Computed values

Within r²SCAN+rVV10, monoclinic CaNpO₄ (calcium neptunate) in #12 is found to have a B_0 of 143 GPa.
Nb3V5O20 in P4/n was studied in r²SCAN+U, where its B_0 equals 42 GPa.
Within r²SCAN, orthorhombic LiLu₂TaO₆ in #31 is found to have a B_0 of 141 GPa.
Te2Br in C2/m was studied in r²SCAN+rVV10, where its B_0 equals 20 GPa.
monoclinic Ca₂Mg₃Pt₂ in #12 was studied in r²SCAN, where its B_0 equals 59 GPa.
Within r²SCAN, BaRu2Ge2B in P4/mmm is found to have a B_0 of 96 GPa.
Measurements on CrF3 (R-3c) find a bulk modulus of 29.2 GPa. Within r²SCAN+U, orthorhombic CrF₃ (chromium trifluoride) in #62 is found to have a B_0 of 45 GPa.
ZrTi5Co4 in P4/mmm was studied in r²SCAN, where its B_0 equals 139 GPa.
MgCu2SnSe3Te in Cm was studied in GGA-PBEsol, where its B_0 equals 57 GPa.
YNiP in P63/mmc was studied in r²SCAN, where its B_0 equals 132 GPa.
Within vdW-DF-C09, trigonal MgBi₂O₆ in #162 is found to have a B_0 of 102 GPa.
Measurements on KFe2As2 (I4/mmm) find a bulk modulus of 40 GPa (tetragonal ThCr2Si2-type, powder, 300 K, high-pressure synchrotron XRD). tetragonal KFe₂As₂ in #139 was studied in r²SCAN, where its B_0 equals 36 GPa.
Cs2NaTlF6 in Fm-3m was studied in r²SCAN+rVV10, where its B_0 equals 44 GPa.
Within r²SCAN, trigonal Ti₉C₂O₄ in #165 is found to have a B_0 of 213 GPa.
Within r²SCAN, CrRh4Ga3 in R-3m is found to have a B_0 of 206 GPa.
trigonal Rb₄Al₃InBi₄H₄ in #156 was studied in MACE-MPA-0 (machine-learned potential), where its B_0 equals 20 GPa.
Within r²SCAN, triclinic ScTaNb₄ in #2 is found to have a B_0 of 141 GPa.
rhombohedral Rb₂BaCr₂O₈ in #166 was studied in r²SCAN, where its B_0 equals 40 GPa.
orthorhombic Sr₃Ag₂Al₉ in #71 was studied in r²SCAN, where its B_0 equals 60 GPa.
Within PET-OMat-S (machine-learned potential), Sc3Ag3MnSe8 in R-3m is found to have a B_0 of 52 GPa.
Within r²SCAN+rVV10, trigonal CsFe₃Te₃ in #147 is found to have a B_0 of 23 GPa.
monoclinic ordered CdS₀.₇₅Te₀.₂₅ in #8 was studied in PET-OMAD-S (machine-learned potential), where its B_0 equals 53 GPa.
Within r²SCAN, trigonal ordered In₀.₅Ga₀.₅As in #156 ((2,2) superlattice) is found to have a B_0 of 64 GPa.
trigonal CsCu₃Se₂ in #164 was studied in PET-MAD-S 1.6+D3(BJ) (machine-learned potential), where its B_0 equals 19 GPa.